First-principles data

Al$_2$La$_3$Ge$_3$ (Cmcm) | r2SCAN | nearest neighbours (Al–Ge) 2.57 Å | nearest neighbours (La–Ge) 3.12 Å
V$_2$SrO$_6$ (Pnma), positive charge carriers (holes) | HSE06+SOC (remark: The holes are so heavy that they may hop rather than move in bands, which the calculation assumes) | highest power factor over relaxation time (600 K) 15 ×10¹⁰ W/(m K² s) | highest power factor over relaxation time (900 K) 17 ×10¹⁰ W/(m K² s)
Co2Ge (Pnma) | r2SCAN | bulk modulus 202 GPa
Zn$_5$Rh (Cmmm) | r2SCAN | field gradient Vzz (Rh) 1.46 ×10²¹ V/m² | field gradient's asymmetry (Rh) 0.46
Ti$_5$P$_3$ (Pnma) | PBEsol | superconducting gap 0.41 meV | gap spread 35 % | London penetration depth 140 nm | coherence length 57 nm | Sommerfeld coefficient with phonon enhancement 18 mJ/(K² mol of formula units) | states of both spins at Fermi level 0.61 per eV per atom
tokyoite (Ba$_2$MnV$_2$O$_9$H), T/K = 300 | r²SCAN+U | lattice thermal conductivity (a) 1.2 W/(m K) | lattice thermal conductivity (b) 1.6 W/(m K) | lattice thermal conductivity (c) 1.5 W/(m K)
chrysoberyl-type Cr$_2$BeO$_4$ | r²SCAN+U | net moment 0.00 μB/atom
LaBN$_2$ (P$\bar{1}$) | r2SCAN | volume 12.8 Å³/atom; vs experimental value: volume = 12.64 Å³/atom (diffraction)